Formula, Symmetry, Case, Functional, Remark, Result, expt.
(10-11)-oriented Li5In4 surface, P-3m1, "Li termination above In, Li and In", DFT-r2SCAN, -, vacuum work function 3.56 eV, -
Bi2WO6, Cmc21, -, DFT-r2SCAN, -, average volume per atom 13.7 A^3/atom, "Bi2WO6 (Pca21): volume 13.53 Å³/atom (296 K, diffraction)"
Ti3NiC, Cmcm, -, DFT-r2SCAN, -, imaginary part of the interband dielectric function at 3 eV 15; imaginary part of the interband dielectric function at 5 eV 10, -
IrAl6Si2, P-62m, -, DFT-r2SCAN, -, ε′(633 nm) 16; ε″(633 nm) 35, -
ZrPd2Zn, Fm-3m, -, DFT-r2SCAN, -, average volume per atom 16.3 A^3/atom, -
V5S4, I4/m, "S vacancy diffusion, path: the easiest that leads in all three directions", r²SCAN on a learned potential's paths, -, migration barrier E_m for 3D percolation 3.38 eV, -
TlCu3Ti2Te5, Cmcm, "double counting: fixed, bands: r2scan, kelvin: 600", "r²SCAN+DMFT at 600 K with a fixed double counting, paramagnetic", -, DMFT-calculated electronic gap of the paramagnet 0.0 eV; largest persistent on-site moment along one axis in the paramagnetic DMFT solution 1.06 μ_B; max. local √⟨m_z²⟩ (DMFT) 1.66 μ_B, -
Rb3Zn2MnF9, P-3m1, -, r²SCAN+U, -, effective mass of conduction electrons within the a–b plane 0.47 mₑ; electron effective mass m_e* along the c direction 0.49 mₑ, -
AgPt2S3, P-3m1, -, DFT-r2SCAN, -, bulk modulus 70 GPa, -
(11-20)-oriented CsInVCl6 surface, P312, 13.0 Å film, DFT-r2SCAN, not the ground state, largest atomic spin magnetic moment 2.572 μ_B, -
Sr2GeS4, Fddd, -, DFT-r2SCAN, -, conduction-band effective mass 0.65 mₑ, -
TlPb2F5, I4/mmm, -, DFT (LDA), -, calculated E_gap 3.38 eV, -